Simulation summary

We ran MACE-MPA-0 (machine-learned potential) on Rh4MnNiSe12 [P-1, triclinic] and found that its shear modulus (Hill average) is 33.18 GPa, its Young's modulus (Hill average) is 87.35 GPa, its highest zone-centre vibration of the computed cell is 202.2 cm⁻¹, its energy of mixing from Rh2NiSe6 and Rh2MnSe6 in the C2/m structure is 0.819 meV/atom, its Poisson's ratio (Hill average) is 0.316 and its longitudinal speed of sound in a polycrystal is 4.218 km/s.

When Hf2Co3IrIn2 [Pn-3m, cubic] is calculated with DFT (r2SCAN), the volume is 15.9 Å³/atom.

When In2AlP3 [I-4m2] is calculated with r2SCAN+rVV10, the energy of formation is -0.46 eV/atom.

When SrZn2InGe [I4mm] is calculated with DFT (r2SCAN), the mean Bader charge (Sr) is 1.38 e, the mean Bader charge (Zn) is -0.02 e, the mean Bader charge (In) is -0.41 e and the mean Bader charge (Ge) is -0.94 e.

We ran r2SCAN with spin–orbit coupling on AgPSe [Pnma, orthorhombic] (remark: The undoped crystal's own electrons and holes change the coefficient by 10 μV/K or more up to 10²⁰ per cm³ at 300 K, up to 10²⁰ at 600 K and up to 10²¹ at 900 K, and the second set's often at heavier doping and lower temperature too. Those values, of which some even have their sign reversed, hang on the overlap, and on giving electrons and holes the same relaxation time. r2SCAN can close a real gap) and found that its undoped conductivity over relaxation time (c, 300 K) is 4.7 ×10¹⁸ per Ω m s, its undoped conductivity over relaxation time (c, 600 K) is 4.7 ×10¹⁸ per Ω m s and its undoped conductivity over relaxation time (c, 900 K) is 4.9 ×10¹⁸ per Ω m s.

We ran DFT (PBEsol) on HfZrCr4 [P-3m1, trigonal] (remark: without LO-TO splitting) and found that its top optical phonon is 341 cm-1.

We ran MACE-MPA-0 (machine-learned potential) on Hf4Ta4TeSe3 [I4mm, tetragonal] (remark: doubtful: it includes the strain energy of another functional's geometry) and found that its energy of formation is -0.68 eV/atom.

When Na3CoCr3S8 [R-3m, rhombohedral] is calculated with r2SCAN with spin–orbit coupling, the orbital moments (spins along c, Co) is -0.014 μB and the orbital moments (spins along a, Co) is -0.010 μB.

We ran r2SCAN with spin–orbit coupling on MnCoNiGe [F-43m, cubic] and found that its spin magnetisation is 1.44 T. Experiment gives MnCoNiGe (alloy, Fm-3m) a saturation moment per atom of 1.025 μB (5 K, magnetisation isotherm to 50 kOe).

We ran HSE06 with spin–orbit coupling on CB electrons in ZnAlON [Pca21, orthorhombic] and found that its Seebeck coefficient at 300 K (doping 1e+18 per cm³) is -336 μV/K, its Seebeck coefficient at 300 K (doping 1e+19 per cm³) is -154 μV/K and its Seebeck coefficient at 300 K (doping 1e+20 per cm³) is -42 μV/K.

When a vacancy on the zinc sublattice (V_{Zn}) in ZnSnAsP [I212121, orthorhombic] is calculated with r2SCAN with HSE06 band edges (remark: further charges may be stable), the unpaired electrons (charge +1) is 1, the unpaired electrons (charge 0) is 0.00 and the unpaired electrons (charge -2) is 0.00.

We ran r2SCAN+rVV10 on NiC6N2H4Br2 [Pmc21, orthorhombic] and found that its hole mass within layers is 0.77 m_e, its hole density of states mass is 4.1 m_e, its effective density of valence states at 300 K is 2.1e+20 per cm³, its distance to the next valence band of its spin is 0.00 eV and its distance to the valence top of the other spin is 0.52 eV.

When the hafnium–sulfur complex (Hf_{Si}–S_{O}) in alpha-quartz SiO2 [P3221, trigonal] is calculated with DFT (r2SCAN) (remark: some electrons of Hf_Si–S_O(-2) may be the host's own; the host may rearrange around Hf_Si–S_O(-2)), the metastable transition level above valence band (-1/-2) is 6.13 eV.

We ran r2SCAN with spin–orbit coupling on hole transport in ZnGa2Te3Se [P1, triclinic] and found that its Seebeck coefficient at 900 K (doping 1e+18 per cm³) is 630 μV/K, its Seebeck coefficient at 900 K (doping 1e+19 per cm³) is 435 μV/K, its Seebeck coefficient at 900 K (doping 1e+20 per cm³) is 253 μV/K and its Seebeck coefficient at 900 K (doping 1e+21 per cm³) is 112 μV/K.

When Cd3Zn4Se7 [R3m, rhombohedral] (+2% (0001) biaxial strain, out-of-plane dimension fixed) is calculated with DFT (r2SCAN), the lowest optical phonon at the zone centre (negative if imaginary) is 22.41 cm⁻¹.

We ran DFT (r2SCAN) on the (21-30) face of Mg32TeSe25S6 [P3m1, trigonal] and found that its surface energy is 0.53 J/m2.

We ran r2SCAN+rVV10 with HSE06 band edges on a vacancy on the gallium sublattice (V_{Ga}) in alpha-GaGeTe (remark: further charges may be stable) and found that its zero phonon line (hole capture at charge -2) is 0.64 eV, its relaxation energy (hole capture at charge -2) is 0.31 eV, its mean phonon energy (hole capture at charge -2) is 9 meV, its lower bound on the Huang Rhys factor (hole capture at charge -2) is 34.0, its classical barrier to nonradiative capture (hole capture at charge -2) is 0.09 eV and its emission peak if radiative (hole capture at charge -2) is 0.33 eV.

When AuSb2S2 [P21/m, monoclinic] is calculated with r2SCAN with spin–orbit coupling (remark: The undoped crystal's own electrons and holes change the coefficient by 10 μV/K or more up to 10²¹ per cm³ at 300 K, up to 10²¹ at 600 K and up to 10²¹ at 900 K, and the second set's often at heavier doping and lower temperature too. Those values hang on the overlap, and on giving electrons and holes the same relaxation time. r2SCAN can close a real gap. HSE06 gives these bands no gap), the undoped carriers of each sign (300 K) is 3.4e+21 per cm³, the undoped carriers of each sign (600 K) is 3.4e+21 per cm³ and the undoped carriers of each sign (900 K) is 3.4e+21 per cm³.

We ran rVV10 on ZrTiTe4 [P2/m, monoclinic] (1.5 GPa) and found that its volume is 28.5 Å³/atom.

We ran band alignment in G0W0 (on r2SCAN's bands) on the (110) face of LiScSi2O6 [C2/c, monoclinic] and found that its surface ionisation energy by G0W0 at the most stable face is 9.76 eV and its surface electron affinity by G0W0 at the most stable face is 0.83 eV.

We ran DFT (r2SCAN) on Ba2WMoO8 [I-4, tetragonal] and found that its shear modulus is 26 GPa and its Young's modulus is 69 GPa.

When the aluminum–vacancy complex (Al_{La}–V_{O}) in hexagonal La2O3 [P-3m1, trigonal] is calculated with hybrid DFT (HSE06) (remark: another spin is within 0.1 eV), the net spin moment (charge -2) is 2 μB.

When Ba3BiN [R-3m, rhombohedral] is calculated with r2SCAN+rVV10, the bulk modulus is 32 GPa.

When TiFeAs [Pnma, orthorhombic] is calculated with DFT (r2SCAN), the resistivity times mean free path along worst axis is 31.7 ×10⁻¹⁶ Ω m².